Compound, Space group, System, Theory, Result, expt.
uranium neptunium oxide (UNpO6), "Fm-3m, cubic", -, r2SCAN, density 6.78 g/cm³; cohesive energy 6.44 eV/atom, -
thallium bismuth sulfide (TlBiS2), "R-3m, rhombohedral", 2 GPa, PBEsol, bulk modulus 57 GPa, TlBiS2 (R-3m) at ambient pressure: bulk modulus 37.6 GPa
Th2COCl2, P-4m2, -, r²SCAN+rVV10, formation energy -2.44 eV per atom, -
lithium thallium gallium fluoride (LiTl2GaF6), "Fm-3m, cubic", -, HSE06, calculated least direct gap 5.46 eV; calculated band gap with spin-orbit coupling 5.26 eV; density 6.94 g/cm³; energy above competing phases 23 meV/atom, -